At the DFT (r2SCAN) level, Al3O6Sc [R3, rhombohedral] shows an E_form of -3.39 eV per atom.

At the r2SCAN+rVV10 level, CdNa2Se2 [Cmc2_1, orthorhombic] shows a V/N of 24.6 Å3/atom.

At the r2SCAN+U level, Fe2V2O7 [P-1] shows a maximum magnetic moment on an individual atom of 3.92 Bohr magnetons, a μ_0M of 0.00 T and an E(lowest non-FM order) − E(FM) of -50 meV per magnetic atom.

At the DFT-PBE level, LiBaAs [P63/mmc] shows a calculated density of 4.41 g/cm3 and a cohesive energy of the solid of 3.16 eV per atom.

According to r2SCAN+D3(BJ), a sheet of MoSeS [C2/m] (1 layer) has a cleavage energy of 0.43 J/m^2.

According to r2SCAN+D4, Cl5H4N [Imm2, orthorhombic] has a calculated density of 1.63 g/cm3.

According to r2SCAN+rVV10, vanadium diphosphide [C2/m, monoclinic] has a V/N of 13.5 Å3/atom.

At the a learned potential, harmonic, on a structure that the potential relaxed and DFT didn't level, BiF4Tl [P2_1/m, monoclinic] shows a frequency of the softest zone-centre optic mode with a machine-learning interatomic potential (negative when imaginary) of -81 1/cm, a MLIP highest zone-center phonon frequency without the non-analytical correction of 410 1/cm, a lowest vibrational wavenumber among modes that double the unit cell (machine-learned force field, negative when imaginary) of -76 1/cm, a frequency of the most unstable phonon mode with a machine-learned interatomic potential (negative, or 0 if all modes are stable) of -81 1/cm and a maximum phonon frequency (machine-learning potential) of 421 1/cm.

According to r2SCAN linear response, ZnFe3O6 [R3] (transition: Curie) has a linear-response Curie–Weiss temperature Θ_CW of -983 K and a magnon band width W_mag (linear-response method) of 160 meV.

According to DFT (r2SCAN), NaSbO3 [Fd-3m] has a wavenumber of the strongest IR band of 694 1/cm, an IR intensity of the strongest mode of 1428 km/mol per formula unit, a volume-normalized sum of all IR mode intensities of 47.30 km/mol per Å³, an IR intensity ratio I_max/ΣI of 45 % and an ω_max(Γ) without LO-TO splitting of 823 1/cm.

According to revPBE, HfIr3 [Pm-3m, cubic] has a lowest q = 0 optical phonon frequency ν_opt (minus sign if imaginary) of 131.6 1/cm.

According to PET-OMat-S (machine-learned potential), 2H-CuInO2 [P63/mmc] has a V/N of 14.2 Å3/atom. As measured, CuInO2 (R-3m) has a volume of 13.60 Å³/atom (diffraction).

At the HSE06+D3 level, BiInSe3 [R3m, rhombohedral] shows an E_form of -0.53 eV per atom.

According to MACE-MPA-0 (machine-learned potential), ordered Sc0.5In0.5N [P4/nmm, tetragonal] has a lowest q = 0 optical phonon frequency ν_opt (minus sign if imaginary) of 103.1 1/cm.

At the DFT-PBE level, bcc palladium shows a calculated density of 11.46 g/cm3, an average nearest-neighbor distance ⟨d_NN⟩ of 2.716 Å, a lattice parameter a of 3.136 Å and a minimum nearest-neighbour distance for Pd of 2.716 Å. Experiment gives Pd (Fm-3m) a density of 12.02 g/cm³ (at STP).

At the DFT-PBE level, dolomite C2CaMgO6 [R-3, rhombohedral] (under biaxial strain of -1% in the (0001) plane) (remark: doubtful) shows a CBM effective mass of 1.87 m_0.